Calculated properties

With HSE06 hybrid DFT, we obtain for Y₁₆C₇AsS₈ in No. 2 a theoretical bandgap of 0.00 eV.
Calculations on CaIn₂Te₄ in No. 66 with r2SCAN meta-GGA yield a theoretical bandgap of 1.15 eV.
With HSE06 hybrid DFT, we obtain for PdSe in No. 135 a theoretical bandgap of 0.95 eV. As measured, PdSe (P42/m) has a band gap of 0.2 eV (thermal gap).
Calculations on SrZrSe₃ in No. 62 with G0W0 with spin-orbit coupling yield a theoretical bandgap of 1.13 eV.
With HSE06 hybrid DFT, we obtain for KNb₃O₈ in No. 63 a theoretical bandgap of 4.21 eV. In the lab, it shows an optical gap of 3.7 eV (at an unstated temperature, on a powder).
With HSE06 hybrid DFT, we obtain for Sr2ThLi2Se5 in C2/m a theoretical bandgap of 2.04 eV.
Calculations on SrPdF₆ in No. 225 ((001) biaxial strain, ε = +3%) with HSE06 hybrid DFT yield a theoretical bandgap of 4.42 eV.
Calculations on Cs₃SrPu₂O₉ in No. 8 with HSE06 hybrid DFT yield a theoretical bandgap of 2.36 eV.
Calculations on Ti4N3 in I4/mmm with rev-vdW-DF2 yield a theoretical bandgap of 0.00 eV.
Calculations on PdAsSe in No. 198 with HSE06 hybrid DFT yield a theoretical bandgap of 0.00 eV.
With r2SCAN meta-GGA, we obtain for NbPdAl in No. 63 a theoretical bandgap of 0.00 eV.
With r2SCAN meta-GGA, we obtain for MnFe6Co2 in C2/m a theoretical bandgap of 0.00 eV.
With DFT-LDA, we obtain for Li₂Al₂SiS₆ in No. 9 a theoretical bandgap of 2.79 eV.
With r2SCAN meta-GGA, we obtain for BaZnPF in No. 129 a theoretical bandgap of 0.72 eV.
With r2SCAN+rVV10, we obtain for BiFeB₂O₆ in No. 148 (at the lattice parameters of YFeB₂O₆) a theoretical bandgap of 1.20 eV.
Calculations on SrPdBr6 in R-3 (-1% uniaxial strain along [1-100]) with DD-r2SCANH yield a theoretical bandgap of 2.05 eV.